First-principles data

## Pd<sub>9</sub>NiAg<sub>2</sub> (P4/mmm)
PBEsol results
crystallographic density D<sub>x</sub>: 11.73 g/cm³
mean distance to the closest neighbouring atom: 2.703 angstrom
unit-cell edge length a: 3.884 angstrom
unit-cell edge length c: 11.56 angstrom
average distance from the Ag site to its 12 nearest neighbors: 2.765 angstrom

## HfNbMoN<sub>3</sub> (P312)
HSE06 results
lowest zone-centre optic mode frequency (negative when imaginary): 122.0 cm^-1

## Lu<sub>2</sub>Ge<sub>2</sub>O<sub>7</sub> (P-1)
r2SCAN results
volume: 12.2 Å³ per atom
experimental value: Lu2Ge2O7 (P41212): volume 12.57 Å³/atom (diffraction)

## ordered BaHf<sub>0.5</sub>Ti<sub>0.5</sub>O<sub>3</sub> (P4mm)
HSE06 results
calculated bandgap: 4.05 eV
experimental value: BaHf0.5Ti0.5O3 (alloy, amorphous): optical gap 4.6 eV (film, direct allowed transition fit, spectroscopic ellipsometry)

## CaMgTaN<sub>3</sub> (P2<sub>1</sub>/m)
r2SCAN results
zz component of the Ca electric-field-gradient tensor in its principal axis system: -3.06 ×10²¹ V/m²
(V<sub>xx</sub> − V<sub>yy</sub>)/V<sub>zz</sub> at the Ca site: 0.22
magnitude of e²qQ/h at the Ca site: 3.02 MHz
highest Ca NQR frequency: 0.643 MHz
zz component of the Mg electric-field-gradient tensor in its principal axis system: 1.68 ×10²¹ V/m²
(V<sub>xx</sub> − V<sub>yy</sub>)/V<sub>zz</sub> at the Mg site: 0.08

## ordered InAs<sub>0.25</sub>P<sub>0.75</sub> (Pm-3m), +2% strain along [110], no Poisson relaxation
PBEsol results
lowest zone-centre optic mode frequency (negative when imaginary): 35.18 cm^-1

## hcp Tc (P6<sub>3</sub>/mmc)
B3LYP results
elastic stiffness c33: 585 GPa
elastic stiffness c44: 84.4 GPa
elastic stiffness c66: 131 GPa

## EuTl<sub>2</sub> (P6<sub>3</sub>/mmc)
r2SCAN results
real part of the dielectric function at 633 nm: -5.2
dielectric loss factor ε″ at 633 nm wavelength: 38